Simulation summary

* LaCdPO in R-3m: r2SCAN bulk modulus K 85 GPa
* tetragonal mercury monoxide: r2SCAN bulk modulus K 130 GPa; vs measured: HgO (Pnma): bulk modulus 44 GPa (powder, high-pressure X-ray diffraction)
* PbZrN2 in R-3m: PET-OMAD-S (machine-learned potential) bulk modulus K 151 GPa
* Ca4Zn3Si in Pmm2: r2SCAN bulk modulus K 39 GPa
* Mg4Ag3 in R-3: r2SCAN bulk modulus K 65 GPa
* La3DyC8 in P4/mmm: r2SCAN bulk modulus K 102 GPa
* RbNa2Cu3P2 in R-3m: PET-OMAD-S (machine-learned potential) bulk modulus K 37 GPa
* Ca5Mo2N7 in P-1: r2SCAN bulk modulus K 85 GPa
* Zn3NF3 in Pm-3m: r2SCAN bulk modulus K 144 GPa
* HgP2 in P-3m1: LDA (remark: doubtful: it relaxed to a cell whose proportions differ from the given one's by over 8%) bulk modulus K 35 GPa
* Si6BAs in R3m: r2SCAN bulk modulus K 102 GPa
* Sr4NiCo3 in Pmm2: MACE-MPA-0 (machine-learned potential) bulk modulus K 31 GPa